{"formula": "Ca1 Cu1 La1", "sg": "Cmcm, No. 63", "xc": "r2SCAN meta-GGA", "average QTAIM charge of Ca [e]": 0.81, "average QTAIM charge of La [e]": 0.47, "average QTAIM charge of Cu [e]": -1.28}
{"formula": "Li2CaSiO4", "sg": "I-42m", "xc": "r2SCAN meta-GGA", "number of 3p electrons per silicon atom in filled states": 0.9, "occupied Si 3p band center relative to the valence band maximum [eV]": -3.56, "number of 2p electrons per oxygen atom in filled states": 5.3, "occupied O 2p band center relative to the valence band maximum [eV]": -1.95}
{"formula": "Cd1 Hg6 Se1 Te6", "sg": "Imm2, No. 44", "case": "Tl substituting for Hg (site 1 of 3), 1 out of 12", "xc": "N12", "remark": "doubtful: it includes the strain energy of another functional's geometry", "energy of substitution [eV]": 0.45}
{"formula": "BaSi2As2", "sg": "P42mc", "case": "at 600 K", "xc": "r2SCAN+rVV10", "frequency ω at which the normalized cumulative κL reaches 50% [1/cm]": 31, "frequency ω at which the normalized cumulative κL reaches 90% [1/cm]": 117}
{"formula": "C1 N4 Ti5", "sg": "I4/m, No. 87", "xc": "the RPA on formation and cohesion (on r2SCAN's orbitals)", "RPA atomization energy per atom [eV per atom]": 6.54}
{"formula": "Al6 Co1 Ni2 Pt1 Ru2", "sg": "I4mm, No. 107", "xc": "optB88-vdW", "D(E) averaged from about 0.4 eV below to about 0.4 eV above EF [states/eV per atom]": 0.379, "spin polarisation near the Fermi level [%]": -0.18, "largest single-site spin moment (m_max) [Bohr magnetons]": 0.459}
{"formula": "K2 Pt1 Se1 Te1", "sg": "Imm2, No. 44", "xc": "r2SCAN+rVV10", "principal component of the electric field gradient at the selenium site [×10²¹ V/m²]": -21.3, "quadrupole asymmetry parameter for selenium": 0.38}
{"formula": "Pd3 Se2", "sg": "R32, No. 155", "case": "P = 7.5 GPa", "xc": "MACE-MPA-0 (machine-learned potential)", "remark": "without LO-TO splitting", "highest phonon wavenumber at q = 0 (without LO–TO splitting) [1/cm]": 182}
{"formula": "Bi2 Rh1 Sr1", "sg": "Cmcm, No. 63", "xc": "r2SCAN+rVV10", "L* value": 74, "CIE 1976 a* coordinate": 0.00, "yellowness (b*)": 7, "C* value in CIELAB color space": 7}
{"formula": "Na1 P1 Pt1 S4", "sg": "I4/mcm, No. 140", "xc": "r2SCAN meta-GGA", "me* [m0]": 0.63}
{"formula": "Br2 Cl4 K2 Te1", "sg": "I4/m, No. 87", "xc": "r2SCAN+rVV10 shifted to the HSE06 gap", "refractive index n (λ → ∞)": 2.07, "high-frequency relative permittivity": 4.27, "index of refraction at 589 nm": 2.20, "double refraction at long wavelengths": 0.160, "birefringence at a wavelength of 589 nm": 0.246, "Abbe number (νd)": 9.1}
{"formula": "titanite-type CaAlTaO5", "case": "vacancy on the Ta sublattice", "xc": "HSE06 hybrid DFT", "charge-state transition level (5−/3−) referenced to the VBM [eV]": 3.24, "charge-state transition level (5−/3−) under the CBM [eV]": 2.31}
{"formula": "Sb2Se2S", "sg": "R3m", "experimental value": "Sb2Se2S (alloy, Pnma): band gap 1.25 eV (nanostructure, optical absorption)", "xc": "r2SCAN meta-GGA", "non-SOC r2SCAN band gap [eV]": 0.53}
{"formula": "3R-AgRhO2", "case": "Ag(3d5/2) photoemission peak", "xc": "HSE06 hybrid DFT", "BE relative to the VBM [eV]": 365.22}
{"formula": "Be1 Te2 Zn1", "sg": "Pna2_1, No. 33", "xc": "r2SCAN and r2SCAN+rVV10", "remark": "signs depend on the cell's orientation", "bare electronic contribution to r33 [pm/V]": 2.50, "bare electronic contribution to r23 [pm/V]": -0.86, "bare electronic contribution to r42 [pm/V]": -0.85, "bare electronic contribution to r51 [pm/V]": -0.78, "bare electronic contribution to r13 [pm/V]": -0.80}
{"formula": "Ba3 O11 Te4", "sg": "P-1, No. 2", "case": "absolute temperature 300 K", "xc": "r2SCAN meta-GGA", "50% thermal conductivity accumulation frequency at 100 nm grain size [1/cm]": 29, "90% thermal conductivity accumulation frequency at 100 nm grain size [1/cm]": 177}
{"formula": "Ta2CoSi2", "sg": "P4/mbm", "xc": "r2SCAN meta-GGA", "incompressibility [GPa]": 227}
{"formula": "Ba2 F1 Li1 O2", "sg": "R-3m, No. 166", "xc": "SevenNet-0 (machine-learned potential)", "incompressibility [GPa]": 46}
{"formula": "Br3 La5 O10 Te2", "sg": "C2/m, No. 12", "xc": "r2SCAN meta-GGA", "number of 5d electrons per lanthanum atom in filled states": 1.1, "occupied La 5d band center relative to the valence band maximum [eV]": -1.86, "number of 4f electrons per lanthanum atom in filled states": 0.2, "occupied La 4f band center relative to the valence band maximum [eV]": -0.98, "number of 5s electrons per tellurium atom in filled states": 1.3, "occupied Te 5s band center relative to the valence band maximum [eV]": -8.08}
{"formula": "Au2 Ba1 S4 Si1", "sg": "I222, No. 23", "xc": "r2SCAN+rVV10", "heat capacity per unit mass at constant volume and 298 K [kJ/(kg K)]": 0.259}
{"formula": "Mo2 Sc3 Si3", "sg": "P6_3/mcm, No. 193", "xc": "r2SCAN meta-GGA", "interband ε2 at 0.5 eV": 47, "interband ε2 at 0.75 eV": 41, "interband ε2 at 1 eV": 32, "interband ε2 at 1.25 eV": 28, "interband ε2 at 1.5 eV": 30, "interband ε2 at 2 eV": 21}
{"formula": "Sc2GaB2", "sg": "Pmma", "xc": "r2SCAN meta-GGA", "density ρ [g/cc]": 4.49, "energy above the lowest-energy combination of other phases [meV per atom]": 40, "atomisation energy per atom [eV per atom]": 5.43, "electronic DOS g(EF) [per eV per atom]": 0.28}
{"formula": "aluminate sodalite Sr4Al6WO16", "sg": "I-43m, No. 217", "case": "p-type transport", "xc": "HSE06+SOC", "(S²σ/τ)_max at T = 300 K [×10¹⁰ W/(m K² s)]": 5.2, "(S²σ/τ)_max at T = 600 K [×10¹⁰ W/(m K² s)]": 11, "(S²σ/τ)_max at T = 900 K [×10¹⁰ W/(m K² s)]": 14}
{"formula": "DyAsTe", "sg": "Pnma", "xc": "r2SCAN meta-GGA", "Fröhlich α (electrons)": 0.167, "polaronic binding energy of a conduction electron [meV]": 3.1, "polaronic electron mass [m0]": 0.17, "average LO phonon energy [meV]": 18}
{"formula": "Al1 C1 Sc2 Zr1", "sg": "P4/mmm, No. 123", "xc": "MACE-MPA-0 (machine-learned potential)", "incompressibility [GPa]": 105}
{"formula": "Cl6 In1 Mn1", "sg": "C2, No. 5", "xc": "r2SCAN+U+rVV10", "E_exf [meV/Å^2]": 11.9, "E_exfol/atom [meV per atom]": 51, "single-layer ionization energy (IE) [eV]": 7.56, "monolayer electron affinity [eV]": 6.91}
{"formula": "Cu2Ge2AsP3", "sg": "C2", "case": "at 300 K", "xc": "r2SCAN meta-GGA", "frequency ω at which the normalized cumulative κL reaches 50% [1/cm]": 48, "frequency ω at which the normalized cumulative κL reaches 90% [1/cm]": 105}
{"formula": "Ba3 Mn1 O9 Sb2", "sg": "C2/c, No. 15", "xc": "r2SCAN+U", "average QTAIM charge of Ba [e]": 1.62, "average QTAIM charge of Mn [e]": 1.60, "average QTAIM charge of Sb [e]": 2.95, "average QTAIM charge of O [e]": -1.37}
{"formula": "Zr2RuHg", "sg": "P4/mmm", "xc": "r2SCAN meta-GGA", "V/N [Å³/atom]": 19.5}
{"formula": "boron arsenide (111)B/ScAl3N4(010) [wurtzite (11-20)] stack", "xc": "r2SCAN+rVV10 with HSE06 band edges", "valence band offset ΔEv (positive if lower in ScAl3N4) [eV]": 2.93, "conduction band offset ΔEc (positive if lower in ScAl3N4) [eV]": -0.35}
{"formula": "Al1 Pd3 Y2", "sg": "P6_3/mmc, No. 194", "xc": "r2SCAN meta-GGA", "optical reflectivity R at 450 nm [%]": 56, "optical reflectivity R at 550 nm [%]": 59, "optical reflectivity R at 633 nm [%]": 60, "optical reflectivity R at 650 nm [%]": 59}
{"formula": "TmMo6S8", "sg": "R-3", "xc": "r2SCAN meta-GGA", "DOS at EF [per eV per atom]": 0.37}